Formula  Space group  Method  Calculated direct gap Eg^dir [eV]  expt.
CdBiO2I  P4/mmm, #123  DFT-HSE06  2.30  CdBiO2I (alloy, I4/mmm): band gap = 2.52 eV (nanostructure, optical absorption edge)